1. titanium molybdenum nitride (TiMoN) (space group No. 109): r2SCAN V/N 12.0 Å^3/atom
2. Mg-Pd-Au compound Mg10Pd9Au2 (space group No. 147): r2SCAN V/N 16.0 Å^3/atom
3. 211 MAX phase AlCNb2, ε_[0001] = +1.2%, uniaxial: PBEsol V/N 14.4 Å^3/atom
4. wurtzite AlN (space group P63mc), +0.5% biaxial strain in the (10-10) plane: PBE+D3(BJ) V/N 10.5 Å^3/atom; vs experimental value: unstrained AlN (P63mc): volume = 10.43 Å³/atom (diffraction)
5. α-AsGaO4: PBE V/N 14.6 Å^3/atom; vs experimental value: volume = 13.61 Å³/atom (173 K, diffraction)
6. Rh-Al compound Rh7Al6 (space group No. 166): r2SCAN V/N 13.4 Å^3/atom
7. half-Heusler ScAuSn (space group F-43m): PBEsol V/N 22.0 Å^3/atom; vs experimental value: volume = 22.04 Å³/atom (diffraction)
8. dolomite CaMgC2O6 (space group R-3): PBE V/N 11.0 Å^3/atom; vs experimental value: volume = 10.69 Å³/atom (diffraction)
9. magnesium manganese oxide (Mg3Mn5O12) (space group No. 1): PBE V/N 9.9 Å^3/atom
10. CCaCo2O (space group No. 69): PBE V/N 14.6 Å^3/atom
11. AsSSe (space group No. 43): r2SCAN V/N 34.6 Å^3/atom
12. calcium nitride (Ca2N) (space group No. 166), 2 GPa: PBEsol V/N 22.0 Å^3/atom; vs experimental value: Ca2N (R-3m) at ambient pressure: volume = 24.02 Å³/atom (298 K, diffraction)
13. magnesium gallium nitride (Mg3GaN) (space group No. 221): r2SCAN V/N 15.4 Å^3/atom
14. PdCu2 (space group P-3m1): PBE V/N 13.2 Å^3/atom
15. CsCuF6 (space group R-3m): r2SCAN V/N 16.9 Å^3/atom
16. MnSbF8 (space group Cmcm): r2SCAN+U+rVV10 V/N 14.0 Å^3/atom
17. rock-salt CV (space group No. 225): PET-OMAD-S (machine-learned potential) V/N 8.7 Å^3/atom; vs experimental value: volume = 9.14 Å³/atom (diffraction)
18. aluminum arsenide (AlAs), (001) biaxial strain, ε = -0.75%: LDA V/N 22.1 Å^3/atom; vs experimental value: unstrained AlAs (F-43m): volume = 22.67 Å³/atom (diffraction)
19. LiCu2VS4 (space group Fmm2): r2SCAN V/N 20.1 Å^3/atom
20. BiNbO4 (space group C2/c): HSE06 V/N 13.1 Å^3/atom; vs experimental value: BiNbO4 (P-1): volume = 13.55 Å³/atom (diffraction)
21. manganese niobium oxide (MnNbO4) (space group No. 109): r2SCAN+rVV10 V/N 11.0 Å^3/atom
22. Cu2I4OZr (space group No. 71): r2SCAN+rVV10 V/N 27.8 Å^3/atom
23. zirconium titanium niobium antimonide (Zr2TiNbSb2) (space group No. 115): r2SCAN V/N 20.8 Å^3/atom
24. MnSbTe2Br (space group P3m1): r2SCAN+rVV10 V/N 30.0 Å^3/atom